DFT results

- PbCu2SiS4 in Pmn2_1, NSP calculation: r²SCAN+rVV10 volumetric mass density 5.04 g/cc, atomisation energy per atom 4.11 eV/atom; vs lab value: PbCu2SiS4 (α, trigonal): density 5.0664 g/cm³ (calculated from X-ray cell)
- NaBaBO3 in C2/m: DFT-r2SCAN volumetric mass density 4.50 g/cc, atomisation energy per atom 5.71 eV/atom
- cubic BaZrO3: DFT-PBEsol ΔHf -3.38 eV/atom; vs lab value: formation enthalpy -1780 kJ/mol (298 K, Barin's thermochemical tables)
- Sc2Ir3Ge in P6_3/mmc: DFT-r2SCAN V/N 16.3 A^3/atom
- TiSi2C3 in I-4m2, -0.5% biaxial strain in the (001) plane: DFT-PBEsol minimum optical phonon frequency ω_min at the Γ point (imaginary modes negative) 206.6 cm^-1, mean κ_lat (T = 300 K) 99.95 W/m-K, in-plane (⊥ c) lattice thermal conductivity at 300 K 125.2 W/m-K, average lattice thermal conductivity of the isotopically pure crystal at 300 K 110.0 W/m-K
- SrZnO2 in P4/mmm: DFT-HSE06 computed band gap Eg 0.60 eV; vs lab value: SrZnO2 (Pnma): band gap 3.95 eV (nanostructure, optical absorption edge)
- WOBr2Cl2 in C2/m: r²SCAN+D4 volumetric mass density 4.78 g/cc, E_hull (compound itself excluded from the hull) 12 meV per atom
- FePtPd6 in Cmcm: PET-OMat-S (machine-learned potential) VRH shear modulus G 54.59 GPa, modulus of elasticity (Hill average) 143.8 GPa, ν (Hill average) 0.317, longitudinal wave velocity of the polycrystalline aggregate 4.070 km s⁻¹, polycrystalline transverse sound velocity 2.105 km s⁻¹, θD from elastic constants 284.6 K
- tetragonal PbTiO3 in P4mm, pressure: 10 GPa: PET-OMat-S (machine-learned potential) V/N 12.0 A^3/atom; vs lab value: PbTiO3 (P4mm) at ambient pressure: volume 12.67 Å³/atom (158 K, diffraction)
- Al(SCN)S in Pmn2_1: r²SCAN, of the electrons alone, at long wavelengths birefringence 0.329, refractive index 1.948
- hexagonal TiB2, uniaxially strained by -1.2% along [1-100]: PET-MAD-S 1.6 (machine-learned potential) (remark: without LO-TO splitting) highest optical phonon frequency at Γ 841 cm^-1
- LaGa2 in P6/mmm, (10-11) surface: DFT-PBE surface energy γ 0.87 J/m²